rhombohedral Cu₂InSnSb₂ (R3m); DFT-PBEsol; volume 22.0 Å³ per atom
tetragonal Ru₂Si₃; DFT-r2SCAN; volume 13.8 Å³ per atom; vs lab value: volume 13.47 Å³/atom (diffraction)
trigonal TlHfTe₂ (P3̄m1); r2SCAN+rVV10; bulk modulus 41 GPa
alpha-NbO₂ (I4₁/a), pressure: 6 GPa; DFT-PBEsol; lowest optical phonon at the zone centre (negative if imaginary) 64.02 cm⁻¹
tetragonal MgCo₄B₄ (P4₂/nmc); DFT-r2SCAN; plasma frequency 3.18 eV; rms Fermi velocity 3.16 ×10⁵ m/s; resistivity times mean free path 16.1 ×10⁻¹⁶ Ω m²
tetragonal CrFeIr₆ (P4/mmm); DFT-r2SCAN; nearest neighbours (Cr–Ir) 2.68 Å; nearest neighbours (Ir–Ir) 2.68 Å; nearest neighbours (Fe–Ir) 2.69 Å
trigonal RbHgBiF₆ (P312); r2SCAN+D3(BJ) (remark: doubtful); hole mass (harmonic mean over directions) 5.111 m_e
ordered Hf₀.₅Zr₀.₅O₂ (P4̄m2), native Zr interstitial (Zrᵢ), at the defect's most favorable μ limit; r2SCAN with HSE06 band edges (remark: further charges may be stable); formation energy with Fermi level at valence band top (charge +1) -0.56 eV; formation energy with Fermi level at valence band top (charge 0) 3.80 eV
CoSi₂(110) on Ho₂O₃(110); r2SCAN+rVV10; shortest distance across 1.71 Å; interface dipole 2.61 eV
Pt2AlCrO8 (Immm), at 300 K; DFT-r2SCAN; cubic forces at classical thermal displacements percent of harmonic 11; four phonon percent of heat carrying phonons scattering 2; tunnelling percent of conductivity 0.00
triclinic Ba₂₄AuIn₁₆P₃₁ (P1); HSEsol; formation energy -0.91 eV per atom
ZrTi3N (Pm-3m); DFT-r2SCAN (remark: metallic, and in good metals electrons carry most of the heat); bulk over shear modulus 2.22; longitudinal sound speed 6.73 km/s; transverse sound speed 3.57 km/s; mean sound speed 3.99 km/s; Debye temperature 480 K; minimum lattice thermal conductivity 1.3 W/(m K)